Technetium's ionization potential is 687 kJ/mol. The ionization potential of ruthenium is 710 kJ/mol. The measured ionization potential of rhodium is 720 kJ/mol. Palladium's ionization potential is 804 kJ/mol. For silver, the ionization potential is 731 kJ/mol. The ionization potential of the cadmium atom is 868 kJ/mol. The ionization potential of the indium atom is 558 kJ/mol. Tin's ionization potential is 709 kJ/mol. In the gas phase, antimony has an ionization potential of 831 kJ/mol as a free atom. The measured ionization potential of tellurium is 869 kJ/mol.